Formula	Symmetry	Functional	Volume per atom [A^3/atom]	experiment
RbNaSiO₃	Cmce, No. 64	r2SCAN	16.9	-
magnesium oxide	Fm3̄m, No. 225	r2SCAN	9.2	volume = 9.34 Å³/atom (diffraction)